According to DFT (PBE), zinc-blende ZnS [F-43m] (+0.75% uniaxial strain along [111]) has a calculated E_g^dir of 1.974 eV. In experiments on unstrained ZnS (sphalerite, F-43m), the band gap is 3.6 eV.
According to DFT (r2SCAN), YSc2N3 [I4/mmm] (+0.8% biaxial strain in the (001) plane) has a calculated E_g^dir of 0.722 eV.
According to DFT (PBE), GaN₂Sc [R3̄m] (+1% isotropic strain within the (0001) plane) has a calculated E_g^dir of 2.472 eV.
According to DFT (LDA), BaO₆Sb₂ [P3̄1m] (with the lattice vectors of SrSb₂O₆) has a calculated E_g^dir of 2.923 eV.
At the HSE06@PBE level, GeO₄Si [I4₁md] shows a calculated E_g^dir of 4.986 eV.
According to DFT (PBEsol), wurtzite OZn [P6₃mc] has a calculated E_g^dir of 0.722 eV. In the lab, OZn (P63mc) shows a band gap of 3.37 eV (wurtzite, bulk).
According to GW (G0W0 from PBE), BaO₂STi [P4/mmm] (pressure: 7.5 GPa) has a calculated E_g^dir of 1.663 eV.
According to GW (G0W0 from PBEsol), Nowotny–Juza AsLiMg has a calculated E_g^dir of 2.606 eV.
At the DFT (PBEsol) level, GaInN₂ [R3m] shows a calculated E_g^dir of 0.183 eV. When In0.5Ga0.5N (alloy, wurtzite, P63mc) is measured, the band gap is 1.75 eV (film, 295 K, optical absorption).
At the rev-vdW-DF2 level, cubic Rb₂S (-1.2% isotropic strain within the (110) plane) shows a calculated E_g^dir of 2.316 eV.
At the DFT (r2SCAN) level, a two-dimensional crystal of MoTe₂ shows a calculated E_g^dir of 1.215 eV.
At the hybrid DFT (HSE06) level, KLiTe [P4/nmm] (under uniaxial strain of +2% in the [001] direction, other dimensions fixed) shows a calculated E_g^dir of 3.148 eV.
At the PBE+D2 level, beta-ClNZr shows a calculated E_g^dir of 2.152 eV. As measured, it has a smallest direct gap of 3.4 eV (at an unstated temperature, by optical absorption).
At the optB88-vdW level, MoO₁₂Te₃ [R3̄] (+1% isotropic strain within the (0001) plane) shows a calculated E_g^dir of 1.249 eV.
At the GW (G0W0 from PBE) level, La₂O₃ [P3̄m1] shows a calculated E_g^dir of 5.470 eV. When La2O3 (C-form, Ia-3) is measured, the optical gap is 5.6 eV (film, onset of strong absorption, UV absorption edge).
According to PBE+D3(BJ), a sheet of GaSe (two layers, turned 180°, Se over Se) has a calculated E_g^dir of 1.741 eV.
According to DFT (PBEsol), wurtzite BeO [P63mc] (at 12 GPa) has a calculated E_g^dir of 8.005 eV. Experimentally, BeO (wurtzite, P63mc) at ambient pressure has a band gap of 10.59 eV.
At the PBE+D4 level, zinc-blende AlAs [F4̄3m] (-1.6% isotropic strain within the (110) plane) shows a calculated E_g^dir of 2.072 eV. As measured, unstrained AlAs (zincblende, F-43m) has a smallest direct gap of 3.03 eV (300 K, excitonic gap, photoluminescence).
According to HSE06@PBE, GaIn₂N₆Sb₃ [Cm] has a calculated E_g^dir of 1.662 eV.
At the hybrid DFT (HSE06) level, ScInN2 [P4/mmm] shows a calculated E_g^dir of 1.931 eV.
At the HSE06@PBE level, MgZnO2 [P3m1] (-1.2% biaxial strain in the (0001) plane) shows a calculated E_g^dir of 3.102 eV. When MgZnO2 (alloy, P63mc) is measured, the band gap is 4.5 eV (film).
According to GW (G0W0 from PBE), Au₂S [Pn3̄m] has a calculated E_g^dir of 2.571 eV.
At the rev-vdW-DF2 level, a two-dimensional crystal of orthorhombic As (2L) (remark: doubtful: the gap is so narrow that the bands may be crossed or inverted) shows a calculated E_g^dir of 0.287 eV. As measured, bulk As (Cmce) has a band gap of 0.29 eV (quoted from a scanning tunnelling study).
At the HSEsol level, 2H-SeZn shows a calculated E_g^dir of 2.430 eV. Measurements on SeZn (P63mc) find a band gap of 2.8 eV (wurtzite, 0 K, direct).
At the DFT (PBEsol) level, SrGaSnH [P3m1] (-0.8% biaxial strain in the (0001) plane) shows a calculated E_g^dir of 0.713 eV.
At the GW (G0W0 from PBE) level, Be₂MgN₂ [P3̄m1] shows a calculated E_g^dir of 6.732 eV.
According to DFT (r2SCAN), CaPbF6 [Fm-3m] has a calculated E_g^dir of 4.409 eV.
At the GW (G0W0 from PBE) level, Au₂BiGaO₄ [P3̄m1] shows a calculated E_g^dir of 1.759 eV.
At the HSE06@PBE level, PbS₂SeZn₂ [I4̄m2] (with the lattice vectors of CdZn₂S₂Se) shows a calculated E_g^dir of 1.807 eV.
According to r2SCANh, LuIn2GaO6 [R3] has a calculated E_g^dir of 4.025 eV.
According to HSE06@PBE, yellow I₃In (+3% (001) biaxial strain, out-of-plane dimension fixed) has a calculated E_g^dir of 3.129 eV.
At the HSE06@PBE level, Ge₃N₈Si₃ [Pm] (+1% isotropic strain within the (100) plane) shows a calculated E_g^dir of 4.409 eV.